Computed values

Calculations on monoclinic CCl4 (space group P21/c, #14) with r2SCAN+rVV10 shifted to the HSE06 gap yield a direct absorption edge (α = 1 μm⁻¹) of 6.01 eV, a calculated offset of the absorption onset above the band gap of 0.13 eV, a direct absorption edge (α = 10 μm⁻¹) of 6.97 eV, an α_direct at λ = 589 nm of 0.00 per μm and a maximum theoretical PV efficiency for a 0.5-micrometer-thick absorber (direct absorption only) of 0.0 %.

With HSE, we obtain for the (110) face of cubic ordered Cd0.25Zn0.75S (space group P-43m, #215) (top layer S, then 2 Zn, from the bulk band edges) a surface ionization potential (IP) of 6.8 eV.

Calculations on a-Se57.5Ge32.5As10 with r2SCAN+rVV10 (remark: a learned potential made the glass; this method failed its lab check; its conductivities tend to be low) yield a 100 K thermal conductivity by the Allen-Feldman (AF) method of 0.146 W/m·K, a 150 K thermal conductivity by the Allen-Feldman (AF) method of 0.156 W/m·K, a 200 K thermal conductivity by the Allen-Feldman (AF) method of 0.161 W/m·K, a 250 K thermal conductivity by the Allen-Feldman (AF) method of 0.163 W/m·K, a 400 K thermal conductivity by the Allen-Feldman (AF) method of 0.166 W/m·K and a 500 K thermal conductivity by the Allen-Feldman (AF) method of 0.167 W/m·K.

With r2SCAN+rVV10, we obtain for monoclinic In2(C2O4)3·6H2O (space group P21/c, #14) an electric field gradient V_zz at In of 2.23 ×10²¹ V/m², a η_Q(In) of 0.38, a magnitude of the In quadrupole coupling constant of 41.7 MHz and a highest nuclear quadrupole resonance frequency of indium of 6.87 MHz.

Calculations on monoclinic PtMnSb6 (space group C2/m, #12) with r2SCAN+DMFT at 600 K with a fixed double counting yield a relative change in ρ at one-tenth of the assumed scattering rate of 15 % and a DMFT electronic thermal conductivity κ_e at 600 K of 3.7 W/m·K.

Calculations on orthorhombic ZnGd2BaO5 (space group Pnma, #62) (at 600 K) with r²SCAN yield a cubic force at classical thermal amplitudes (% of harmonic) of 21, a percentage of the inverse lifetime of heat-carrying phonons due to four-phonon collisions of 19 and a percentage contribution of tunneling to thermal conductivity of 40.

With r2SCAN+SOC, we obtain for orthorhombic SnTi2Zn2O7 (space group Cmcm, #63) a spin splitting ΔE_VB of 0.00 meV, a valence-band spin-splitting coefficient α of 0.00 eV Å, a conduction-band spin splitting Δ_c of 0.00 meV and a linear spin-splitting coefficient of the conduction band of 0.00 eV Å.

With r²SCAN, we obtain for monoclinic In5AgCa6 (space group P2/m, #10) a ρλ figure of merit along the worst transport axis of 19.1 ×10⁻¹⁶ Ω m².

With r²SCAN, we obtain for triclinic Ti5La4Te3O24 (space group P1, #1) a conduction-band effective mass at 3° from [101] of 2.6 m_0, a conduction-band effective mass at 17° from [1−1−1] of 9.0 m_0 and an electron effective mass at 16° from the normal to the ac plane of 46 m_0.

With r²SCAN, we obtain for cubic ErNaRb2F6 (space group Fm-3m, #225) (remark: 4f levels left out) a calculated band-gap energy of 7.6 eV.

Calculations on cubic ReCrPb2O6 (space group Fm-3m, #225) with vdW-DF2 (remark: doubtful) yield a DOS near E_F (about ±0.2 eV) of 0.249 states/eV per atom, a spin polarisation near the Fermi level of -99.64 % and a largest local spin magnetic moment μ_spin of 2.346 μ_B.

Calculations on cubic CrMoV2 (space group F-43m, #216) (+3% biaxial strain in the (001) plane, other dimensions held) with HSE yield a calculated band-gap energy of 0.0 eV.

Calculations on tetragonal ordered InP0.2As0.8 (space group I-4, #82) (at 3 GPa) with r²SCAN yield a volume per atom of 27 Å^3/atom.

Calculations on triclinic Ag10Si3S11 (space group P-1, #2) with r2SCAN shifted to the HSE06 gap yield a n(0) of 2.52, an ε_∞ of 6.35, a real refractive index (589 nm) of 2.69, an optical anisotropy Δn in the long-wavelength limit of 0.070, a double refraction for 589 nm light of 0.093 and a direct absorption edge (α = 1 μm⁻¹) of 2.69 eV.

Calculations on tetragonal Mn2La2O3Se2 (space group I4/mmm, #139) with M06-2X yield a calculated E_g (direct) of 6.108 eV and a largest local spin magnetic moment μ_spin of 4.563 μ_B. Measurements on it find an ordered moment of 4.5 μB (tetragonal layered, for Mn, neutron powder diffraction).

With HSE, we obtain for tetragonal Sr3GeO5 (space group I4cm, #108) an ε_∞ of 3.29, an optical index n of 1.81, a Δn of 0.018, a reflectance in the transparent region below the gap of 0.084 and an electronic polarizability of 13.8 Å³ per formula unit.